zinc-blende cadmium sulphide (F4̄3m) by r2SCAN meta-GGA → cell volume per atom 25.4 Å3/atom; vs measured: volume = 24.81 Å³/atom (diffraction)
Sc₂Cu₃Ag (P4mm) by r2SCAN meta-GGA → cell volume per atom 15.8 Å3/atom
molybdenum trisulfide (P6₃) by DFT (PBEsol) → cell volume per atom 20.0 Å3/atom
CaSnZn₂O₄ (Pmm2) by MACE-MPA-0 (machine-learned potential) → cell volume per atom 16.9 Å3/atom
Ti5IrGa2 (I4/mmm) by r2SCAN+SOC → cell volume per atom 15.5 Å3/atom
Na₂Zn₃F₈ (C2/m) by r2SCAN meta-GGA → cell volume per atom 12.9 Å3/atom
Tl₅In₃C₆ (Pm) by DFT (PBEsol) → cell volume per atom 18.1 Å3/atom
RbAgRu₂O₈ (C2/m) by r2SCAN meta-GGA → cell volume per atom 17.3 Å3/atom
Hg₃STe₂ (Imm2) by PET-MAD-S 1.6 (machine-learned potential) → cell volume per atom 32.1 Å3/atom
LaRhSi₂ (Cmcm), -1% uniaxial strain along [010] by DFT (PBEsol) → cell volume per atom 18.8 Å3/atom
VWMoSi6 (Fmm2) by HSE06 hybrid DFT → cell volume per atom 13.0 Å3/atom
Ba₂LaInSe₅ (Cmc2₁) by r2SCAN+rVV10 → cell volume per atom 30.9 Å3/atom